PBEsol+SOC predicts that tetragonal intermetallic ScIrCo2 in P4/mmm, #123 (keeping the ScIrRh2 lattice) has a total magnetic moment per atom of 0.75 μ_B/atom.

r2SCAN gives tetragonal intermetallic Ca4PdAu in P4/mmm, #123 an intensity reflection coefficient at 450 nm of 66 %, an intensity reflection coefficient at 550 nm of 78 %, an intensity reflection coefficient at 633 nm of 72 % and an intensity reflection coefficient at 650 nm of 71 %.

r2SCAN predicts that Ca2CoIr3Ga4 in P-4m2 has a ΔHf of -0.54 eV/atom.

HISS gives rutile NbO2 in P4_2/mnm, #136 a volume per atom of 11.5 Å^3/atom. Experimentally, NbO2 (I41/a) has a volume of 11.71 Å³/atom (diffraction).